Calculated properties

crystal; symmetry; system; measured; functional; remark; result
monoclinic Ni1 Pt2; Pm; -; -; r²SCAN; -; "N(E_F) including spin-orbit coupling 1.03 per eV per atom; atomization energy per atom with SOC 5.02 eV atom⁻¹"
tetragonal Al3 Ca1 Ir2; P4/mmm; -; -; r²SCAN; -; E_f -0.72 eV atom⁻¹
monoclinic Nb1 Sc2; C2/m; (001) facet, top layer ScNb, then ScNb; -; r²SCAN; -; work function φ 3.93 eV
beta-SbO2; -; -; -; r²SCAN; -; "hole effective mass at 36° from the a axis 0.82 m0; hole eff. mass (36° from ab-plane normal) 4.3 m0; b-axis hole mass m_h,b 6.3 m0"
tetragonal B2 C1 Ho1 Ni2; I4/mmm; (100) facet, 5.2-Å-thick slab; -; GGA-PBEsol; -; surface energy per unit area 2.42 J m-2
tetragonal Ni2 Si2 Zr1; I4/mmm; at p = 5 GPa; -; GGA-PBEsol; -; "elastic stiffness constant C33 322.9 GPa; elastic stiffness constant C44 112.7 GPa; VRH Poisson's ratio 0.301; longitudinal sound speed in the polycrystalline material 7.042 km s⁻¹; polycrystalline transverse sound velocity 3.756 km s⁻¹; Debye temperature Θ_D from the average sound velocity 530.2 K"
Sr2EuUO6; P21/c; -; -; r²SCAN; -; "zz component of the Sr electric-field-gradient tensor in its principal axis system -5.80 ×10²¹ V/m²; asymmetry parameter of the electric field gradient at Sr 0.49; absolute value of the nuclear quadrupole coupling constant of strontium 42.8 MHz; maximum strontium nuclear quadrupole resonance (NQR) frequency 6.98 MHz"
tetragonal K2SnCl6; P4/mnc; positive charge carriers (holes); -; r2SCAN with spin–orbit coupling; -; "maximum power factor divided by relaxation time at 300 K 15 ×10¹⁰ W/(m K² s); maximum power factor divided by relaxation time at 600 K 24 ×10¹⁰ W/(m K² s); maximum power factor divided by relaxation time at 900 K 26 ×10¹⁰ W/(m K² s)"
trigonal Al2 Ca1 Si2; P-3m1; -; -; r²SCAN; -; net magnetic moment μ 0.00 μB per atom
Bi2SeS2; Immm; -; -; r2SCAN+rVV10; -; "zz component of the Bi electric-field-gradient tensor in its principal axis system 14.4 ×10²¹ V/m²; asymmetry parameter of the electric field gradient at Bi 0.01; absolute value of the nuclear quadrupole coupling constant of bismuth 147 MHz; maximum bismuth nuclear quadrupole resonance (NQR) frequency 24.5 MHz; zz component of the Se electric-field-gradient tensor in its principal axis system -27.1 ×10²¹ V/m²; asymmetry parameter of the electric field gradient at Se 0.12"
hexagonal H6 Ni2 Yb1; P6/mmm; -; -; r²SCAN; -; "avg. Bader vol. (Yb) 14.9 Å3; avg. Bader vol. (Ni) 11.6 Å3; avg. Bader vol. (H) 5.0 Å3"
Ca2Mn3O8; C2/m; (110) surface, ending in O over O and Ca, from the bulk band edges; -; r2SCAN+U; -; surface ionization potential 5.87 eV
Ni3Au3Sn2; Pm; -; -; r²SCAN; -; "unit-cell parameter a 5.526 Å; lattice parameter b 4.220 Å; length of lattice vector c 5.595 Å; density ρ 13.24 g/cm3; mean distance to the closest neighbouring atom 2.619 Å; conventional unit cell angle β 105.1 degrees"
orthorhombic La6 Sb15 Zn1; Imm2; -; -; r2SCAN+rVV10; -; N(E_F) including spin-orbit coupling 0.27 per eV per atom
wurtzite BAs; -; -; -; r²SCAN; -; "stiffness matrix element C11 345 GPa; stiffness matrix element C12 53.9 GPa; stiffness matrix element C13 21.3 GPa; stiffness matrix element C33 389 GPa; stiffness matrix element C44 116 GPa"
ScCuGe; P-62m; -; -; r2SCAN with spin–orbit coupling; The undoped crystal's own electrons and holes change the coefficient by 10 μV/K or more up to 10²¹ per cm³ at 300 K, up to 10²¹ at 600 K and up to 10²¹ at 900 K, and the second set's often at heavier doping and lower temperature too. Those values, of which some even have their sign reversed, hang on the overlap, and on giving electrons and holes the same relaxation time. r2SCAN can close a real gap. HSE06 gives these bands no gap; "ratio of a-axis electrical conductivity to relaxation time at 300 K without doping 44 ×10¹⁸ per Ω m s; ratio of a-axis electrical conductivity to relaxation time at 600 K without doping 44 ×10¹⁸ per Ω m s; ratio of a-axis electrical conductivity to relaxation time at 900 K without doping 45 ×10¹⁸ per Ω m s; c-axis electrical conductivity per relaxation time σ/τ of the undoped material at 300 K 120 ×10¹⁸ per Ω m s; c-axis electrical conductivity per relaxation time σ/τ of the undoped material at 600 K 120 ×10¹⁸ per Ω m s; c-axis electrical conductivity per relaxation time σ/τ of the undoped material at 900 K 120 ×10¹⁸ per Ω m s"
L10 CoPt; P4/mmm; -2.25% (001) biaxial strain; unstrained CoPt (P4/mmm): net moment 1.2 μB/atom; r²SCAN; -; net magnetic moment μ 1.18 μB per atom
Sc2MnZnC; P4/mmm; -; -; r²SCAN; -; E_f -0.49 eV atom⁻¹
Ce4RhBr5; C2/m; -; -; r2SCAN+U; -; "closest Ce–Rh contact distance 2.77 Å; closest Ce–Br contact distance 3.02 Å"
Fd-3m Si(111) on Cmcm Ta3N5(001); -; -; -; r2SCAN+rVV10 with HSE06 band edges; -; "VBO (film − the substrate) 1.14 eV; CBO (film − the substrate) 0.02 eV"
monoclinic As2 K2 Mo1 O9; P2_1/c; -; -; r²SCAN; -; "electron effective mass along a direction 2° from the reciprocal axis c* 1.4 m0; electron effective mass along a direction 2° from [100] 11 m0"
tetragonal Co1 In3 La4; P4/mmm; -; -; r²SCAN; -; "absorption cross section per unit volume of a small sphere in water from 400 to 700 nm 16 μm²/μm³; absorption cross section per unit volume of a small sphere in water from 700 to 1350 nm 5.1 μm²/μm³"
rhombohedral Pb2 Se1 Sn2 Te3; R3m; -; -; HSE; -; E_f -0.40 eV atom⁻¹
orthorhombic Mg5 Pd1 Pt6; Immm; -; -; r²SCAN; -; "bare plasma frequency ω_pl 5.05 eV; root mean square (RMS) electron velocity on the Fermi surface 6.91 ×10⁵ m/s; ρ_0 × λ 14.3 ×10⁻¹⁶ Ω m²; ħω_p,min 4.55 eV; largest principal plasma frequency 5.52 eV; product of resistivity and electron mean free path along the most favourable axis 12.9 ×10⁻¹⁶ Ω m²"
rhombohedral Cl8 Na3 Pb1 Tl3; R-3m; -; -; r2SCAN+rVV10; -; "avg. Bader vol. (Na) 9.3 Å3; avg. Bader vol. (Tl) 31.5 Å3; avg. Bader vol. (Pb) 23.6 Å3; avg. Bader vol. (Cl) 33.7 Å3"
cubic Co1 Fe1 Si1 Ti1; F-43m; -0.75% (001) biaxial strain; -; GGA-PBEsol; -; lowest optical-branch frequency at the BZ center (negative for an imaginary mode) 235.2 cm-1
tetragonal Ge1 Nd1 Sc1; I4/mmm; -; -; r²SCAN; -; "intermediate principal plasma energy normalized to the largest 1; total solar absorptance of a smooth, flat surface 54 %; T_vis (daylight, 10 nm thick film) 29 %; −ε′/ε″ (633 nm) 0.00; reflectance at 633 nm 50 %; reflectance contrast between polarisations at 633 nm 11 points"
Nb3Se3S; P63/m; -; -; r²SCAN; -; "stiffness matrix element C11 130 GPa; stiffness matrix element C12 42.2 GPa; stiffness matrix element C13 66.7 GPa; stiffness matrix element C33 181 GPa; stiffness matrix element C44 64.3 GPa"
2H-WTe2; P6_3/mmc; temperature: 600, bands: hse06, carriers: electrons, doping: 19; -; strained cells' levels (r2SCAN, without spin-orbit coupling); -; electron deformation potential 2.1 eV
Li2MgSi; P-43m; Al on Si's site, in the growth that favours it most; -; r2SCAN with HSE06 band edges; -; defect formation enthalpy with the Fermi energy at midgap 0.51 eV
tetragonal Ag1 Ir1 Ti4; P4/mmm; -; -; r2SCAN+D3(BJ)-ATM+SOC; -; V/N 16.1 A^3/atom
tetragonal Cr1 K4 S4; P4_2/nmc; -; -; r2SCAN+rVV10; -; "energy above the hull (EAH) 0.0 meV/atom; crystal binding energy relative to isolated atoms 3.45 eV atom⁻¹; density ρ 2.20 g/cm3"